We ran DFT (PBE) on H5 Mg1 Y3 in P4/nmm and found that its E_form is -0.60 eV/atom.
When LN-type ZnTiO3 is calculated with RPBE (remark: doubtful: it includes the strain energy of another functional's geometry), the E_form is -2.21 eV/atom. As measured, ZnTiO3 (R-3) has a formation enthalpy of -309.1 kcal/mol (298 K).
When Al1 Cl3 in P2_1/c is calculated with r²SCAN+rVV10, the E_form is -1.78 eV/atom. Experiment gives Al1 Cl3 (C2/m) a formation enthalpy of -704.3 kJ/mol (298.15 K, evaluated thermochemical table).
We ran SevenNet-0 (machine-learned potential) on YTiSi in P4/nmm and found that its E_form is -0.70 eV/atom.
We ran r²SCAN+U on Ba2 Co1 O6 Si1 in P2_1 and found that its E_form is -2.55 eV/atom.
We ran r2SCAN meta-GGA on H2 Na1 O4 V1 in Fdd2 and found that its E_form is -1.92 eV/atom.
When TaNbN2 in P-6m2 (2 + 2 superlattice) is calculated with PET-OMat-S (machine-learned potential), the E_form is -1.17 eV/atom.
We ran r2SCAN meta-GGA on C15 TiFe2 in Fd-3m and found that its E_form is -0.22 eV/atom. Experimentally, TiFe2 (P63/mmc) has a formation enthalpy of -81.6 kJ/mol (at 298 K, by solution calorimetry).
When Be1 Cl4 Hg3 Te2 in Cc is calculated with r²SCAN+rVV10, the E_form is -0.89 eV/atom.
When Hg1 In2 Na4 Zn1 in P-4m2 (spin-paired calculation) is calculated with r2SCAN meta-GGA, the E_form is -0.16 eV/atom.
When I1 O3 Rb1 in R3m is calculated with DFT-LDA (remark: doubtful: it includes the strain energy of another functional's geometry), the E_form is -1.22 eV/atom.
We ran r²SCAN+rVV10 on Li2WO4-IV in C2/c and found that its E_form is -2.42 eV/atom. When Li2WO4 (R-3) is measured, the formation enthalpy is -1603 kJ/mol.